DFT results

Formula & Space group & Theory & Volume [Å³/atom] & measured \\
\hline
HfZr3S3Se5 & P3m1 & LDA & 22.6 & - \\
orthorhombic Zr$_{2}$CoCu & Amm2 & r2SCAN & 17.0 & - \\
rhombohedral NaTmS$_{2}$ & R-3m & r2SCAN & 21.9 & volume = 21.88 Å³/atom (293 K, diffraction) \\
Bi2MgF12 & P-1 & r²SCAN+rVV10 & 13.2 & - \\
NdRhIn & P-62m & r2SCAN & 22.4 & - \\
monoclinic Ga$_{2}$GeTe$_{4}$ & C2/m & MACE-MPA-0 (machine-learned potential) & 30.3 & - \\
6H-Ba$_{3}$GdRu$_{2}$O$_{9}$ & - & r2SCAN & 14.8 & volume = 14.73 Å³/atom (diffraction) \\
rhombohedral HgCd$_{6}$S$_{7}$ & R3m & PET-OMat-S (machine-learned potential) & 26.3 & - \\
Rb2NaBiF6 & P21/c & r2SCAN & 18.1 & Rb2NaBiF6 (Fm-3m): volume = 18.24 Å³/atom (diffraction) \\
La5Se5S2 & C2/m & r²SCAN+rVV10 & 28.9 & - \\
hexagonal ordered Mg$_{0.5}$Zn$_{0.5}$Au & P6$_{3}$/mmc & r2SCAN & 17.9 & - \\
rhombohedral HfSi$_{3}$CGe$_{3}$ & R3m & HSE12 & 19.7 & - \\
monoclinic NiCu$_{11}$Ge$_{4}$ & P2$_{1}$/m & HSE06 & 12.6 & - \\
monoclinic Tl$_{2}$SiS$_{3}$ & C2/m & PBEsol & 25.5 & - \\
IrCu5 & R32 & PET-OMat-S (machine-learned potential) & 12.4 & - \\
tetragonal Au$_{2}$CoSnS$_{4}$ & I-42m & r2SCAN & 21.5 & - \\